- CsBi2ClF6 (C2/m): r2SCAN+rVV10 mass density 6.58 g/cc, cohesive energy (E_coh) 3.76 eV per atom
- monoclinic AuIrF7 (C2/c, No. 15): DFT-PBE atomic volume 22.4 Å3/atom
- rhombohedral Tl2GeCl3I3 (R3m, No. 160), (0001) in-plane biaxial strain of -1.5%: rev-vdW-DF2 energy relative to the unstrained structure 1.837 meV atom⁻¹, average in-plane stress (σxx + σyy)/2 (tensile > 0) -0.532 GPa
- half-Heusler TiCoSb, at 4 GPa: AM05 atomic volume 16.0 Å3/atom
- calcite-type ScBO3, at 1.5 GPa: DFT-PBEsol lowest Γ-point phonon frequency excluding acoustic modes (imaginary reported as negative) 172.8 cm⁻¹, average κL at 300 K 15.70 W m⁻¹ K⁻¹, lattice thermal conductivity perpendicular to the c axis at 300 K 16.25 W m⁻¹ K⁻¹, lattice thermal conductivity parallel to c (300 K) 14.60 W m⁻¹ K⁻¹, mean κ_lat of the monoisotopic crystal at T = 300 K 15.82 W m⁻¹ K⁻¹ [experiment: ScBO3 (R-3c) at ambient pressure: thermal conductivity 23 W/(m K) (along c, 300 K, absolute steady-state longitudinal heat flow)]
- orthorhombic LiLaS2 (Cmmm, No. 65): hybrid DFT (HSE06) net magnetization 0.00 μB per atom
- tetragonal TlAlSi2S6 (I4/mcm, No. 140): r2SCAN+rVV10 shear modulus of elasticity 13 GPa, Young's modulus of elasticity 32 GPa
- hexagonal close-packed Ti, (0001) in-plane biaxial strain of +0.8%: MEAM (force field) lowest Γ-point phonon frequency excluding acoustic modes (imaginary reported as negative) 172.6 cm⁻¹
- rhombohedral RbYO2 (R-3m, No. 166): hybrid DFT (HSE06) calculated band gap 5.15 eV
- chursinite (Hg3AsO4): r2SCAN+rVV10 ΔEf -0.85 eV per atom
- cubic LiPt2 (Fd-3m, No. 227): DFT (r2SCAN) net magnetization 0.00 μB per atom
- monoclinic Hf3TeSe2S3 (Cm, No. 8): r2SCAN+rVV10 atomic volume 25.4 Å3/atom
- fluorite-type LuH2: DFT-PBEsol atomic volume 10.2 Å3/atom [experiment: volume 10.62 Å³/atom (diffraction)]
- orthorhombic Cd(OH)2 (Cmc21, No. 36): hybrid DFT (HSE06) calculated minimum direct band gap 3.21 eV
- tetragonal CsCrTe2 (I-4m2, No. 119): DFT (r2SCAN) (remark: the magnetic order is undecided) maximum local magnetic moment 3.33 μ_B, saturation magnetic polarisation Js 0.23 T, abs((N_↑ − N_↓)/(N_↑ + N_↓)) at EF 100 %, magnetic energy difference ΔE = E_other − EFM (lowest-energy other order) 3 meV per magnetic atom
- cubic LaRh3B (Pm-3m, No. 221): DFT (LDA) N(E) within ~0.2 eV of EF 0.714 states/eV per atom
- orthorhombic Rb5Ag2F8 (Immm, No. 71): DFT-PBE ΔEf -2.11 eV per atom
- AcSb (Fm-3m): r2SCAN+rVV10 atomic volume 38.8 Å3/atom
- rhombohedral Ca3Ni7Cu2 (R-3m, No. 166): DFT (r2SCAN) mass density 6.34 g/cc, formation energy with respect to competing phases -2 meV atom⁻¹, cohesive energy (E_coh) 4.00 eV per atom, total DOS at the Fermi energy 0.70 per eV per atom
- trigonal Be2ThN2 (P-3m1, No. 164), (11-21) facet: DFT (r2SCAN) surface energy 1.49 J m-2
- tetragonal La3Cr2N6 (I4/mmm, No. 139): DFT-PBE mass density 6.76 g/cc, formation energy with respect to competing phases -74 meV atom⁻¹, cohesive energy (E_coh) 5.80 eV per atom, total DOS at the Fermi energy 0.41 per eV per atom
- tetragonal AgUF6 (P42/m, No. 84), substrate: Si(001): DFT (r2SCAN) misfit strain for the best simple lattice match to Si(001) 0.6 %, misfit strain for the best symmetry-preserving match to Si(001) 0.6 %, ε_misfit for the best simple lattice match to Si(001) without symmetry breaking 0.6 %, minimum coincidence cell area A_min on Si(001) (misfit ≤ 2%) 30 Å²
- I-Cu2WS4 (I-42m): r2SCAN+rVV10 mass density 4.96 g/cc, cohesive energy (E_coh) 4.66 eV per atom
- orthorhombic InAl2As3 (Imm2, No. 44): r2SCAN+rVV10 lowest optical phonon frequency at Γ 70 cm⁻¹, wavenumber of the highest vibrational mode at the Brillouin zone center with TO–LO splitting 384 cm⁻¹